Task: estimate the DFT-PBEsol result for Nb6O(013) surface in Fddd, no. 70.
Answer: E_surf 2.3 J m⁻²

Task: estimate the DFT (r2SCAN) result for Pd7InSn2 in I4/mmm, no. 139.
Answer: occupation n_4d per Pd atom 9.4, centroid of the occupied Pd 4d PDOS (EF = 0) -2.89 eV, occupation n_5s per In atom 1.2, centroid of the occupied In 5s PDOS (EF = 0) -6.06 eV, occupation n_5p per In atom 1.9 and centroid of the occupied In 5p PDOS (EF = 0) -3.68 eV

Q: What does DFT (r2SCAN) give for ZrAgSi in P-6m2, no. 187?
A: The interband ε2 at 0.5 eV is 22, the interband ε2 at 0.75 eV is 25, the interband ε2 at 1 eV is 32, the interband ε2 at 1.25 eV is 42, the interband ε2 at 1.5 eV is 31 and the interband ε2 at 2 eV is 19.

Q: What does rev-vdW-DF2 give for EuGe2P2 in R-3m, no. 166?
A: The calculated density is 5.584 g/cc, the average nearest-neighbor distance is 2.606 angstrom, the lattice parameter along the a axis is 3.883 angstrom, the c is 24.54 angstrom and the ⟨dNN⟩ (Eu site, 6-fold coordination) is 2.924 angstrom.

Q: What does DFT (r2SCAN) give for ThFe2C2 in I4/mmm, no. 139?
A: The total magnetic moment per atom is 0.0 μB/atom.

Q: What does HSE06 + spin-orbit coupling give for the InxGa1−xAs (x = 0.4375)/InxAl1−xAs (x = 0.4375) heterojunction, pseudomorphic on In0.375Al0.625As(001)?
A: The CBM of In0.4375Al0.5625As relative to In0.4375Ga0.5625As is 0.580 eV, the VBM of In0.4375Ga0.5625As relative to In0.4375Al0.5625As is 0.304 eV, the calculated band gap of In0.4375Ga0.5625As is 0.719 eV and the calculated band gap of In0.4375Al0.5625As is 1.60 eV.

Q: What does hybrid DFT (HSE06) give for Rb2PdC2 in P-3m1, no. 164?
A: The average volume per atom is 27 Å^3/atom.
Measurements on it find a volume of 26.30 Å³/atom (diffraction).

Q: What does hybrid DFT (HSE06) give for a substitutionally disordered alloy of VAlO3 in C2/c, no. 15?
A: The calculated Eg is 2.5 eV.

Q: What does DFT (r2SCAN) give for Ca3Pt4Si4 in Immm, no. 71?
A: The elastic constant C44 is 41.8 GPa, the elastic constant C55 is 51.4 GPa and the elastic constant C66 is 16.2 GPa.

Task: estimate the r²SCAN+rVV10 result for Rb3Ce2YS6 in C2/m, no. 12.
Answer: valence-band separation Ev1 − Ev2 within the VBM spin channel 0.00 eV and energy spacing ΔE between the α- and β-spin valence-band tops 2.04 eV

Task: estimate the r²SCAN+rVV10 result for TaRh2Te6 in C2/m, no. 12.
Answer: unscreened Drude plasma energy 3.00 eV, minimum Drude plasma frequency over polarization directions 2.37 eV, energy of the lowest-lying plasmon 18.65 eV, solar absorptance of an opaque sample 48 %, luminous transmittance T_lum for a 10 nm thin film 27 % and spectral width of the hyperbolic regime 0.00 eV

Q: What does DFT (r2SCAN) give for NiRu3As4 in Pm, no. 6?
A: The Ni 3d contribution to N(EF) in states per eV per Ni atom is 0.30, the Ru 4d contribution to N(EF) in states per eV per Ru atom is 0.47, the As 4s contribution to N(EF) in states per eV per As atom is 0.025 and the As 4p contribution to N(EF) in states per eV per As atom is 0.14.

Task: estimate the DFT (r2SCAN) result for Pd3Ag4Bi in I4/mmm.
Answer: occupation n_4d per Pd atom 9.5, centroid of the occupied Pd 4d PDOS (EF = 0) -2.25 eV, occupation n_4d per Ag atom 9.8, centroid of the occupied Ag 4d PDOS (EF = 0) -4.61 eV, occupation n_6s per Bi atom 1.8 and centroid of the occupied Bi 6s PDOS (EF = 0) -11.11 eV

Task: estimate the DFT-PBEsol result for MoO2 in Pa-3, no. 205.
Answer: average DOS within approximately ±0.4 eV of the Fermi level 0.486 states/eV per atom, spin polarization near the Fermi level 23.88 % and maximum local spin moment 1.656 Bohr magnetons

Task: estimate the hybrid DFT (HSE06) result for 2H-GaAs.
Answer: lowest zone-centre optic mode frequency (negative when imaginary) 61.20 cm⁻¹

Q: What does r²SCAN+U give for Mn2SnO6 in P42/mnm, no. 136?
A: The max. atomic moment is 2.58 Bohr magnetons, the μ0M is 0.00 T and the E(lowest non-FM order) − E(FM) is -22 meV per magnetic atom.